Formula & Space group & System & Theory & Remark & Result & measured \\
\hline
SrCaAl2Si2N6 & P1 & - & r2SCAN & - & Sr-site V$_{zz}$ -4.80 ×10²¹ V/m²; asymmetry parameter η of the Sr EFG tensor 0.52; modulus of the strontium nuclear quadrupole coupling e²Qq/h 35.4 MHz; highest ν$_{NQR}$(Sr) 5.76 MHz; Ca-site V$_{zz}$ 2.33 ×10²¹ V/m²; asymmetry parameter η of the Ca EFG tensor 0.03 & - \\
zirconium telluride (Zr$_{2}$Te) & P6$_{3}$/mmc & - & r2SCAN & - & lowest zone-center optical phonon frequency (negative if imaginary) 70.37 cm-1 & - \\
intermetallic Mg$_{2}$HfPd$_{2}$ & Cmmm & - & r2SCAN & - & average Bader volume of Mg 13.4 Å³; average Bader volume of Hf 13.2 Å³; average Bader volume of Pd 28.9 Å³ & - \\
YOF & Fddd & hole transport & r2SCAN + SOC & - & maximum PF/τ at 300 K 25 ×10¹⁰ W/(m K² s); maximum PF/τ at 600 K 39 ×10¹⁰ W/(m K² s); maximum PF/τ at 900 K 40 ×10¹⁰ W/(m K² s) & - \\
fergusonite YNbO4 & C2/c & Na substituting for Nb, 1 in 4 & DSH & - & calculated maximum gap around the Fermi energy 4.467 eV; calculated gap between the highest occupied and lowest unoccupied levels 4.467 eV; total magnetization of the cell 4 μB; maximum atom-resolved spin moment 0.757 μB & undoped YNbO4 (monoclinic fergusonite, C2/c): band gap = 4.55 eV (powder, UV-vis diffuse reflectance) \\
amorphous Fe$_{0.85}$B$_{0.1}$C$_{0.05}$ & - & - & r2SCAN & a learned potential made the glass; some cells are partly ordered & specific mass 7.43 g/cm3 & - \\
R$\bar{3}$m Pt$_{2}$Te$_{3}$ (0001) contact to R$\bar{3}$m CuAlO$_{2}$ (01$\bar{1}$2) & - & - & r2SCAN+rVV10 with HSE06 band edges & this method failed a lab check: a barrier's change between two metals on one substrate & Schottky barrier height for electrons 2.13 eV; Schottky barrier height for holes 1.37 eV & - \\
silver platinum bromide (Ag$_{2}$PtBr$_{5}$) & Cmcm & - & r2SCAN+rVV10 & - & average Bader volume of Ag 20.2 Å³; average Bader volume of Pt 17.4 Å³; average Bader volume of Br 31.4 Å³ & - \\
CuGa$_{3}$P$_{2}$Se$_{2}$ & P$\bar{4}$m2 & - & strained cells' levels (r2SCAN, without spin-orbit coupling) & - & deformation potential constant for holes 1.8 eV & - \\
V$_{2}$Fe$_{4}$GeSi & P4/mmm & - & r2SCAN & - & Fermi-level density of states 0.35 per eV per atom & - \\
barium tantalum sulfide (BaTa$_{2}$S$_{6}$) & C2/m & +1% biaxial strain in the (100) plane & PET-OMat-S (machine-learned potential) & - & atomic volume 27.9 A^3/atom & - \\
TiSn7O16 & Immm & V on Sn's site & the study of a defect (r2SCAN, against HSE06's band edges) & - & E$_{form}$ (mid-gap Fermi level, growth conditions favoring the defect) 0.22 eV & - \\